DFT results

1. TiVSe4 [P2/m]: r2SCAN+rVV10 electric field gradient Vzz at Ti -3.03 ×10²¹ V/m², asymmetry parameter η of the Ti EFG tensor 0.49, Ti quadrupolar coupling constant CQ (absolute value) 18.1 MHz, highest nuclear quadrupole resonance frequency of titanium 3.79 MHz, electric field gradient Vzz at V 3.19 ×10²¹ V/m², asymmetry parameter η of the V EFG tensor 0.41
2. Cu2NiGeS4 [No. 42]: hybrid DFT (HSE06) calculated minimum direct band gap 1.23 eV [experiment: Cu2NiGeS4 (I-4): band gap = 1.8 eV (film)]
3. beta-Ga2O3 [C2/m], on the r2SCAN structure: r2SCAN with independent particles and r2SCAN's gap, at 589 nm n 1.98, refractive index anisotropy (Δn) 0.0172 [experiment: refractive index = 1.92 (at 589 nm)]
4. Ba2Hf2Ge3O12 [No. 19]: DFT (r2SCAN) V/N 14.7 Å³ per atom
5. Sc4AsS2(001) [No. 63], outermost layer half a layer of ScAs, subsurface Sc: DFT (r2SCAN) azimuthally averaged tensile surface stress 0.5 N/m
6. AgGeIrO6 [C2/c]: hybrid DFT (HSE06) maximum absolute local magnetic moment on Ir (atomic-sphere integration) 1.08 Bohr magnetons, maximum absolute local magnetic moment on Ag (atomic-sphere integration) 0.51 Bohr magnetons, maximum absolute local magnetic moment on O (atomic-sphere integration) 0.17 Bohr magnetons
7. WMoRhPt [No. 47]: DFT (r2SCAN) electric field gradient Vzz at Rh -3.47 ×10²¹ V/m², asymmetry parameter η of the Rh EFG tensor 0.29
8. Sc3HgN [No. 221]: r2SCAN+rVV10 density 6.76 g/cm3, formation energy with respect to competing phases -108 meV/atom, cohesive energy 4.92 eV atom⁻¹, N(EF) 0.16 per eV per atom
9. orthorhombic TbMnO3: hybrid DFT (HSE06) (remark: 4f levels left out) calculated band gap 2.71 eV [experiment: smallest direct gap = 1.7 eV (single crystal, 295 K, ellipsometry)]
10. ZnGa2O4 [No. 74], chlorine incorporated on the oxygen sublattice, Wyckoff 8i, x = 0.24, y = 0.25, z = 1.0, growth conditions giving the defect its lowest formation energy: r2SCAN with HSE06 band edges (remark: further charges may be stable) formation energy at the VBM for charge state 0 2.87 eV
11. Cs4PtO4 [C2/m], (010) surface, 13.2 Å film: DFT-PBEsol vacuum work function 3.40 eV
12. CrNbO4 [No. 109], T = 600 K: r2SCAN+U 3rd-order/2nd-order force ratio in percent for thermal displacements with classical statistics 20, Γ_4ph as a percentage of Γ_total for heat-carrying phonons 16, off-diagonal contribution to lattice thermal conductivity in percent 18
13. CoVAsO6 [No. 163]: r2SCAN+U (remark: has imaginary modes; without LO-TO splitting) ω_max(Γ) 731 cm^-1
14. Mg5Ir2AgIn2 [P4/mbm]: DFT (r2SCAN) calculated band gap 0.00 eV
15. zincblende GaN, sodium interstitial: a hydrogen-like model (on r2SCAN's band mass) (remark: a hydrogen-like estimate) donor ionization energy 0.03 eV, deepest defect level measured from the nearest band edge 0.03 eV
16. CdZnS2 [No. 26], sulfur-on-cadmium antisite defect: r2SCAN with HSE06 band edges (remark: further charges may be stable) N_unpaired (q = +2) 0.00, N_unpaired (q = +1) 1, N_unpaired (q = 0) 0.00, N_unpaired (q = -2) 0.00
17. Sc6Ir7Ga16 [Fm-3m]: DFT (r2SCAN) plasma frequency 2.21 eV, Fermi velocity vF (rms) 2.42 ×10⁵ m/s, interconnect figure of merit ρλ 26.1 ×10⁻¹⁶ Ω m²
18. Zr6CoPd2 [P-62m]: DFT (r2SCAN) Bader volume averaged over Zr sites 17.6 Å3, Bader volume averaged over Co sites 19.9 Å3, Bader volume averaged over Pd sites 25.6 Å3
19. interface between Cu(111) and bixbyite-type Sc2O3(110): r2SCAN+rVV10 separation between the metal and substrate slabs 2.03 Å
20. Zn3MnO4 [No. 31]: r2SCAN+U energy above the hull (EAH) 12 meV/atom, density 5.35 g/cm3
21. Cs3Eu2Cl7 [No. 139]: r2SCAN+rVV10 number of 5p electrons per cesium atom in filled states 6.0, normalized first moment of the occupied Cs 5p projected density of states about the VBM -10.58 eV, number of 5d electrons per europium atom in filled states 1.0, normalized first moment of the occupied Eu 5d projected density of states about the VBM -5.83 eV, number of 4f electrons per europium atom in filled states 7.0, normalized first moment of the occupied Eu 4f projected density of states about the VBM -0.12 eV
22. RuNiMgGa [No. 216]: PET-OMat-S (machine-learned potential) softest optical mode frequency at q = 0 (negative if unstable) 175.8 cm^-1
23. CuAgTe4O10 [P-1]: rVV10 (remark: without LO-TO splitting) ω_max(Γ) 678 cm^-1
24. MgCuAl2(100) [No. 63], outermost layer MgCuAl2, subsurface MgCuAl2: DFT (r2SCAN) vacuum work function 4.37 eV